First-principles data

Ti3TaC2 (R-3m) by DFT-r2SCAN -> electronic density of states N(E$_F$) with SO coupling 0.71 per eV per atom, atomisation energy per atom including spin-orbit effects 6.81 eV atom⁻¹
Ag$_3$(AsO$_4$)$_2$ (P$\bar{1}$, no. 2) by DFT-HSE06 -> highest Ag on-site moment magnitude within atom-centered spheres 0.45 μ_B, highest O on-site moment magnitude within atom-centered spheres 0.15 μ_B
tetragonal SrHfO3 (I4/mcm) by Meep, on r2SCAN with the gap of HSE06 -> efficiency of one zone of a flat lens at a wavelength of 532 nm 24.8 %
Ti4GeSb7 (Pm) by DFT-r2SCAN -> 3d orbital population per Ti atom (occupied states) 3.0, barycentre of the filled part of the Ti 3d band referenced to the Fermi energy -1.77 eV, 4s orbital population per Ge atom (occupied states) 1.5, barycentre of the filled part of the Ge 4s band referenced to the Fermi energy -8.43 eV, 4p orbital population per Ge atom (occupied states) 2.8, barycentre of the filled part of the Ge 4p band referenced to the Fermi energy -3.61 eV
GdFe$_2$Ge$_2$ (I4/mmm, no. 139) by Meep, on r2SCAN -> wire-grid polarizer extinction ratio at 365 nm 25.2 dB, optical transmission through the wire-grid polarizer (WGP) at 365 nm 66 %
Rb$_3$PaS$_8$ (I$\bar{4}$2m, no. 121) by r2SCAN+rVV10 -> 4p orbital population per Rb atom (occupied states) 6.0, Rb 4p-band center vs. VBM (occupied states) -10.63 eV, 6d orbital population per Pa atom (occupied states) 2.8, 5f orbital population per Pa atom (occupied states) 1.7, Pa 5f-band center vs. VBM (occupied states) -1.59 eV, 3p orbital population per S atom (occupied states) 4.4
P-3m1 La2O2S(0001) on Fm-3m Rb2SnCl6(111) by r2SCAN+rVV10 -> interfacial work of separation 0.434 J/m2, smallest cross-interface atomic separation 2.78 angstrom, interface dipole potential step ΔV 0.545 eV
Y2Mo3Si4 (P21/c), (001) surface, ending in half a plane of Mo over Y by DFT-r2SCAN -> out-of-plane displacement of outer molybdenum atoms (positive away from the slab centre) -0.32 angstrom
VGa (P4/mmm, no. 123) by DFT-r2SCAN -> σ$_{abs}$/V for a small spherical nanoparticle in water at λ = 400–700 nm 10 μm²/μm³, σ$_{abs}$/V for a small spherical nanoparticle in water at λ = 700–1350 nm 5.5 μm²/μm³
Be2SnSiAs4 (I-4), Be on Si's site by r2SCAN with HSE06 band edges (remark: further charges may be stable) -> (-1/-2) CTL above the VBM 0.14 eV, (-1/-2) CTL below the CBM 1.18 eV
Te$_{65}$Sb$_{18}$Ge$_{17}$ glass by r2SCAN+rVV10 (remark: a learned potential made the glass) -> mass per unit volume 5.691 g cm⁻³, Young's modulus E 22.122 GPa, average coordination number 2.683, bond length averaged over all bonds 2.806 angstrom, energy of formation ΔE$_f$ 0.036 eV atom⁻¹
C12H12N2Te2 (P-1) by r2SCAN with spin–orbit coupling -> SOC-induced valence-band spin splitting 0.00 meV, k-linear spin-splitting coefficient of the valence band 0.00 eV Å, conduction-band spin splitting 0.00 meV, SOC-induced spin-splitting parameter α (conduction band) 0.00 eV Å
YCu$_3$P$_2$ (C2/m, no. 12) by DFT-r2SCAN -> CIE L* 73, a* (CIELAB colour) 2, CIELAB b* 3, CIELAB chroma C* 3
YPd3 on O-terminated diamond(001) by r2SCAN with HSE06 band edges (remark: this method failed its lab check) -> n-type Schottky barrier height 4.14 eV, p-type Schottky barrier height 1.15 eV
La$_6$Ru$_2$Pd (C2/m, no. 12) by DFT-r2SCAN -> volume per atom 32 A^3/atom
4H-silicon carbide, Ge$_{\mathrm{C}}$ defect, site 2b at 1/3 2/3 0.44 by DFT-HSE06 -> zero-phonon line energy E$_{ZPL}$ for capture of an electron by the defect with charge +1 2.71 eV, Franck-Condon shift d$_{FC}$ for capture of an electron by a center of charge +1 0.32 eV, average phonon energy for electron capture in charge state +1 86 meV, Huang–Rhys factor (lower bound) for electron capture in the +1 charge state 3.7, classical electron capture barrier for charge state +1 4.50 eV, emission peak energy for radiative electron capture in charge state +1 2.39 eV
CaMn$_2$I$_6$ (P$\bar{3}$1m, no. 162) by r2SCAN+U+rVV10 -> in-plane electron effective mass m*$_{ab}$ 1.1 m₀
HZO (HfZrO$_4$) (Pc, no. 7), V$_{\mathrm{O}}$-F$_{\mathrm{O}}$ pair, an ordered alloy by DFT-HSE06 (remark: shallow levels aren't counted) -> highest stable charge state 3 e, minimum stable defect charge q -3 e
Zn$_3$Se$_2$S (Cc, no. 9), F$_{\mathrm{Se}}$ defect, site 4a at 0.38 0.25 0.63, in the growth that favours it most by r2SCAN with HSE06 band edges -> midgap formation energy 1.11 eV
DyPtSi (Pnma, no. 62) by DFT-r2SCAN -> plasma frequency ω$_p$ 4.2 eV, Fermi-surface rms of the electron group velocity 0.55 ×10⁶ m/s, total density of states at E$_F$ (spin up + spin down) 0.41 per eV per atom, EPC constant λ 0.52, transport EPC parameter 0.53, phonon energy ħω where cumulative λ$_{tr}$(ω) reaches λ$_{tr}$/2 12 meV
KCd$_2$InSe$_4$ (I$\bar{4}$2m, no. 121), +1% biaxial strain in the (001) plane by MS0 (remark: doubtful: it relaxed to a cell whose proportions differ from the given one's by over 8%) -> volume per atom 32 A^3/atom
B4 zinc oxide, Li$_{\mathrm{i}}$-Cu$_{\mathrm{Zn}}$ pair by DFT-HSE06 -> spin magnetic moment in the +1 charge state 1 μ_B, spin magnetic moment in the 0 charge state 0 μ_B
Cs3Zn2F7 (I4/mmm) by a hybrid's calculation of manganese's light (HSE06 ΔSCF on r2SCAN+U's structure, scaled to measurement) -> Mn²⁺ emission energy 2.2 eV
NaGeN (P6$_3$mc, no. 186) by DFT-r2SCAN -> crystal density 4.25 g cm⁻³, ΔE vs. competing phases 82 meV/atom, cohesive energy per atom 3.46 eV atom⁻¹
calcium peroxide (CaO$_2$) (Immm, no. 71) by GW (G₀W₀@r2SCAN) -> computed smallest direct gap 6.07 eV, Z$_{VBM}$ 0.79, Z(CBM) 0.82
hexagonal InN(0001)A deposited on hexagonal GaS(0001) by r2SCAN+rVV10 -> interfacial work of separation 0.52 J/m2, smallest cross-interface atomic separation 1.66 angstrom, interface dipole potential step ΔV -0.41 eV
Y$_2$CuInS$_4$ (Cmcm, no. 63) by r2SCAN with spin–orbit coupling (remark: The undoped crystal's own electrons and holes change the coefficient by 10 μV/K or more up to 10¹⁸ per cm³ at 900 K, and the second set's often at heavier doping and lower temperature too. Those values hang on the gap, and on giving electrons and holes the same relaxation time. r2SCAN usually makes a gap too narrow. HSE06 gives these bands a gap of 1.35 eV) -> intrinsic carrier concentration n$_i$ at T = 600 K 1.9e+16 cm^-3, intrinsic carrier concentration n$_i$ at T = 900 K 6.1e+17 cm^-3
SrZnOTe (P6$_3$mc, no. 186) by DFT-HSE06 -> computed energy band gap 2.9 eV
Hf$_2$MnPd (Fm$\bar{3}$m, no. 225) by DFT-PBEsol -> DOS near E$_F$ (about ±0.2 eV) 0.838 states/eV per atom, mean Fermi speed 3.699 10⁵ m/s, polycrystalline shear modulus in the Voigt-Reuss-Hill approximation 56.71 GPa, isotropic Young's modulus in the Voigt–Reuss–Hill (VRH) scheme 153.6 GPa, elastic modulus C$_{11}$ 245.5 GPa, elastic modulus C$_{12}$ 140.3 GPa
CsBiHg$_2$S$_4$ (I222, no. 23) by r2SCAN shifted to the HSE06 gap with spin–orbit coupling -> zero-frequency electronic refractive index 2.55, optical permittivity ε$_{opt}$ 6.50, n at 589 nm 3.11, zero-frequency electronic birefringence Δn(0) 0.442, refractive-index anisotropy at 589 nm 0.686, photon energy at which the direct absorption coefficient reaches 1 μm⁻¹ 1.85 eV
As$_4$Se$_2$S$_3$ (C2/c, no. 15), (11$\bar{1}$) facet, top layer Se, then As, from the bulk band edges by DFT-HSE06 -> valence band maximum below the vacuum level 5.6 eV
copper aluminum diselenide (CuAlSe$_2$) (P4$_2$/m, no. 84), (101) facet, top layer Se, then AlSe by r2SCAN+rVV10 -> depth of empty surface states below the conduction band minimum 0.21 eV, isotropic part of the surface stress tensor (positive for tension) 0.2 N/m